DFT results

trigonal Ca5MgTi6O18 [P3] / r2SCAN / cell volume per atom: 11.8 Å3/atom
α-titanium [P6_3/mmc], under an applied pressure of 5 GPa / PBE / cell volume per atom: 16.7 Å3/atom; vs expt.: Ti (P63/mmc) at ambient pressure: volume = 17.66 Å³/atom (diffraction)
orthorhombic CeIrSi [Pnma] / r2SCAN / cell volume per atom: 18.5 Å3/atom; vs expt.: CeIrSi (P213): volume = 20.75 Å³/atom (diffraction)
orthorhombic BAlNSb [Pmm2], under an applied pressure of 6 GPa / PBEsol / cell volume per atom: 13.6 Å3/atom
monoclinic AcBiO2Se [Cm] / r2SCAN / cell volume per atom: 21.2 Å3/atom
tetragonal KNb4O6 [P4/mmm] / r2SCAN / cell volume per atom: 12.9 Å3/atom; vs expt.: volume = 12.86 Å³/atom (diffraction)
trigonal GaAlP2 [P3m1], ε_biax = -2% in the (0001) plane / PBEsol / cell volume per atom: 19.7 Å3/atom
monoclinic NaWSbO6 [P2_1] / r2SCAN / cell volume per atom: 12.1 Å3/atom
HfSiS4 [I41/amd] / r2SCAN / cell volume per atom: 20.7 Å3/atom
rhombohedral calcium hexafluorosilicate [R-3m] / HSE06 / cell volume per atom: 11.0 Å3/atom
orthorhombic Pb3O(BO3)F [Pbcm] / r2SCAN+rVV10 / cell volume per atom: 16.2 Å3/atom
cubic zirconium nitride / PET-OMAD-S (machine-learned potential) / cell volume per atom: 11.8 Å3/atom; vs expt.: volume = 11.99 Å³/atom (diffraction)
tetragonal Cs2Zr3O7 [P-42_1m] / r2SCAN+rVV10 / cell volume per atom: 22.4 Å3/atom
orthorhombic Ti2Fe2NiSi [Ama2] / r2SCAN / cell volume per atom: 12.8 Å3/atom
tetragonal DyO(OH) [P-42_1m] / r2SCAN / cell volume per atom: 10.4 Å3/atom
Li2MnF4 [Cmmm] / r2SCAN / cell volume per atom: 11.0 Å3/atom
elpasolite cesium silver bismuth bromide / revTPSS / cell volume per atom: 36.7 Å3/atom
tetragonal DyRhIn5 [P4/mmm] / r2SCAN / cell volume per atom: 22.8 Å3/atom
rhombohedral Hf2CN [R3m] / PBEsol / cell volume per atom: 14.9 Å3/atom
rhombohedral CsInCl3 [R-3] / r2SCAN+rVV10 / cell volume per atom: 32.3 Å3/atom
NaCl-type yttrium monosulfide, ε_biax = +0.8% in the (001) plane / r2SCAN / cell volume per atom: 21.4 Å3/atom; vs expt.: unstrained YS (Fm-3m): volume = 20.65 Å³/atom (diffraction)
rhombohedral BCAO [R-3] / r2SCAN+U / cell volume per atom: 13.1 Å3/atom; vs expt.: volume = 13.08 Å³/atom (293 K, diffraction)
orthorhombic La3NS3 [Pnma] / r2SCAN / cell volume per atom: 24.3 Å3/atom
β-silicon carbide, ε_biax = +4.5% in the (110) plane / PBEsol / cell volume per atom: 11.2 Å3/atom; vs expt.: unstrained SiC (F-43m): volume = 10.35 Å³/atom (diffraction)
trigonal HfSnS4 [P-3m1] / PBE+D3(BJ) / cell volume per atom: 22.0 Å3/atom
rhombohedral C7Si3 [R3m] / SevenNet-l3i5 (machine-learned potential) / cell volume per atom: 8.8 Å3/atom
hcp rhenium / PBEsol / cell volume per atom: 14.6 Å3/atom; vs expt.: volume = 14.71 Å³/atom (diffraction)
Pr4Sc5Rh7O24 [P21] / r2SCAN / cell volume per atom: 11.4 Å3/atom
ThSnSb [P4/nmm] / r2SCAN+rVV10 / cell volume per atom: 29.2 Å3/atom
cubic lithium fluoride [Fm-3m], under an applied pressure of 10 GPa / PET-OMAD-S (machine-learned potential) / cell volume per atom: 7.2 Å3/atom; vs expt.: LiF (Fm-3m) at ambient pressure: volume = 8.17 Å³/atom (diffraction)
LiOsO2F2 [P-421m] / r2SCAN / cell volume per atom: 10.7 Å3/atom
rhombohedral Th2SbAs [R-3m] / PBEsol / cell volume per atom: 28.6 Å3/atom